Crystal  Symmetry  Case  Functional  Cell volume per atom [Å^3/atom]  experiment
K2MnH5  P4/mmm, #123  -  DFT (r2SCAN)  16  -
MgHg2S2Se  I4mm, #107  -  DFT (r2SCAN)  21  -
InVTe3  P21/m, #11  -  r2SCAN+rVV10  31  -
Cs2FeTe3  Cmcm, #63  -  r2SCAN+rVV10  40  -
Mn2PtGe  P4/mmm  -  DFT (r2SCAN)  15  -
CaRhNiGa2  I-4m2, #119  -  r2SCAN+rVV10  17  -
GeSi10C5  P3m1, #156  -  DFT (r2SCAN)  15  -
V6Cu3Ag  Amm2, #38  -2% biaxial strain in the (100) plane  DFT (PBEsol)  13  -
PdTe2  P-3m1  -  r2SCANh  25  volume 23.90 Å³/atom (113 K, diffraction)
Hf2Ni2Pd3Pt  Cm, #8  -  DFT (r2SCAN)  15  -
CsLi2Br3  P-4m2, #115  -  DFT-LDA  27  -
ScHf2ZnN  P4/mmm, #123  -  DFT (r2SCAN)  17  -
C4H6HgN8  I41/a  -  r2SCAN+rVV10  11  volume 11.12 Å³/atom (298 K, diffraction)
PbSn2Mg2Te5  I4mm  -  TPSS  31  -
AlGeTe2  R-3m, #166  -  vdW-DF  29  -
CdSe  R3m, #160  -  DFT (PBEsol)  28  CdSe (P63mc): volume 28.05 Å³/atom (diffraction)